Simulation summary

formula & space group & case & experimental value & method & volume [Å³/atom] \\
\hline
Hf$_{2}$Mn$_{7}$ & C2/m & - & - & r²SCAN & 15.1 \\
Sc$_{4}$Ru$_{2}$PtIn & R-3m & - & - & r²SCAN & 17.9 \\
Co$_{2}$Ni$_{2}$Cu$_{3}$ & R-3m & - & - & r²SCAN & 11.0 \\
spinel cadmium ferrite & - & - & - & r2SCAN+U & 11.9 \\
Sc2Te3 & R-3m & - & Sc2Te3 (Fddd): volume = 29.41 Å³/atom (298 K, diffraction) & r2SCAN+rVV10 & 30.0 \\
Sr2RhAuAl4 & Amm2 & - & - & r²SCAN & 22.7 \\
Ag$_{1.917}$Cu$_{1.083}$AsS$_{4}$ & Pmn2$_{1}$ & configurationally random alloy & - & r²SCAN & 20.8 \\
Cs4CeSm3S8 & R-3m & - & - & r2SCAN+rVV10 & 30.3 \\
YPd$_{2}$As$_{2}$ & P4/nmm & - & - & r²SCAN & 18.7 \\
2H-AuAlO$_{2}$ & - & - & - & r²SCAN & 11.1 \\
FeO$_{2}$I & C2/m & - & - & GGA-PBEsol & 13.9 \\
CrCo$_{2}$Ir & Amm2 & - & - & r²SCAN & 12.3 \\